Calculated properties

BeCr$_{2}$O$_{4}$ [Fd$\bar{3}$m, cubic] was studied in r2SCAN+U, where its density equals 4.74 g/cm³. Experimentally, BeCr2O4 (Pnma) has a density of 4420 kg/m³.
Within r2SCAN, Al$_{2}$IrO$_{6}$ [P$\bar{3}$1m, trigonal] is found to have a largest atomic magnetic moment of 0.87 Bohr magnetons, a magnetization of 0.00 T and a Fermi-level spin polarization magnitude of 0.0 %.
Within PBE, AlB2-type B$_{2}$Ti (uniaxial [1$\bar{1}$00] strain of -2.4%) is found to have a theoretical energy band gap of 0.00 eV. In the lab, unstrained B2Ti (P6/mmm) shows a band gap of 0 eV (a metal, no gap).
K3PO2S2 [Pnma] was studied in HSE06, where its theoretical minimum direct band gap equals 4.85 eV.
F$_{6}$NaSb [Fm$\bar{3}$m, cubic] (under 5 GPa) was studied in r2SCAN, where its atomic volume equals 15.8 Å3/atom. Experiment gives F6NaSb (Fm-3m) at ambient pressure a volume of 17.13 Å³/atom (diffraction).
AcAu$_{2}$ [P6/mmm, hexagonal] was studied in r2SCAN, where its lowest principal plasma energy equals 4.38 eV, its total solar absorptance of a smooth, flat surface equals 33 %, its localized surface plasmon resonance quality factor −ε$_{1}$/ε$_{2}$ at 633 nm equals 1.38, its optical reflectivity at a wavelength of 633 nm equals 75 % and its luminous transmittance in daylight (10 nm film) equals 45 %.
Within r2SCAN+D3(BJ), the (11$\bar{2}$0) face of As$_{5}$Ga$_{3}$In$_{2}$ [R3m, rhombohedral] (8.2 Å thick film) is found to have an E$_{vac}$ − E$_{CBM}$ of 3.86 eV.
monoclinic AlNbO$_{4}$ [C2/m, monoclinic] (uniaxial [001] strain of +0.5%) was studied in CHGNet 0.3.0 (machine-learned potential), where its strain energy per atom equals 0.214 meV atom⁻¹ and its tension-positive uniaxial stress equals 1.036 GPa.
Within PBEsol, CsNaS [P4/nmm] is found to have a lowest optical phonon frequency at Γ (imaginary shown as negative) of 53.41 cm-1, an orientation-averaged phonon thermal conductivity at 300 K of 1.343 W/mK, a κ$_{L}$ (⊥ c, 300 K) of 1.499 W/mK, a phonon thermal conductivity along the c-axis at 300 K of 1.033 W/mK and an average lattice thermal conductivity of the isotopically pure crystal at 300 K of 1.344 W/mK.
Within r2SCAN, for the best-conducting or the mean polarisation, LiMgAu2 [Fm-3m] is found to have a lowest plasmon resonance energy (max-conductivity or avg. polarization) of 6.60 eV.
Within derived from r2SCAN and from the RPA on formation and cohesion (on PBE's orbitals), NbRuSb half-Heusler is found to have a formation energy correction (RPA) of 0.04 eV atom⁻¹.
Within anisotropic Eliashberg theory in r2SCAN, RaSr$_{4}$ [I4/m, tetragonal] is found to have an anisotropic Migdal–Eliashberg critical temperature T$_{c}$ calculated with r²SCAN of 0.0 K.
Within LDA, D022 TiAl3 [I4/mmm] (+1.5% biaxial strain in the (001) plane) (remark: without LO-TO splitting) is found to have a highest phonon wavenumber at q = 0 (without LO–TO splitting) of 333 cm-1.
FNb$_{2}$S$_{4}$Sb$_{3}$ [P$\bar{6}$m2, hexagonal] was studied in r2SCAN, from the optical spectrum, where its Drude plasma frequency equals 5.63 eV.
CdTe, doped with 10^19.5 cm⁻³ Ag, grown at 900 °C with anion share 1 was studied in HSE (33% exact exchange) defect energies in mass action, where its base-10 logarithm of the hole concentration per cm³ equals 18.89 and its log10 of the compensating charge concentration in cm⁻³ equals 18.62.
BaKPo$_{3}$ [Cmcm, orthorhombic] was studied in r2SCAN+rVV10, for the best-conducting or the mean polarisation (remark: above a zero of ε1 at 4.10 eV that is too damped to count), where its lowest plasmon resonance energy (max-conductivity or avg. polarization) equals 10.90 eV.